Compound  System  experiment  Functional  Remark  top zone-centre optical mode [1/cm]
chalcopyrite silver indium telluride  -2.4% biaxial strain in (100), no Poisson relaxation  unstrained AgInTe2 (I-42d): highest zone-centre phonon = 168 cm⁻¹ (far-infrared reflectivity)  DFT-HSE06  without LO-TO splitting  179